Within PET-MAD-S 1.6 (machine-learned potential), emplectite (CuBiS₂) (at a pressure of 3 GPa) is found to have a lattice thermal conductivity (κ_xx + κ_yy + κ_zz)/3 at room temperature of 2.758 W m-1 K-1 and an isotopically pure lattice thermal conductivity κ_pure at room temperature, averaged over x, y and z of 2.764 W m-1 K-1. When CuBiS2 (Pnma) at ambient pressure is measured, the thermal conductivity is 0.5 W/(m K) (300 K).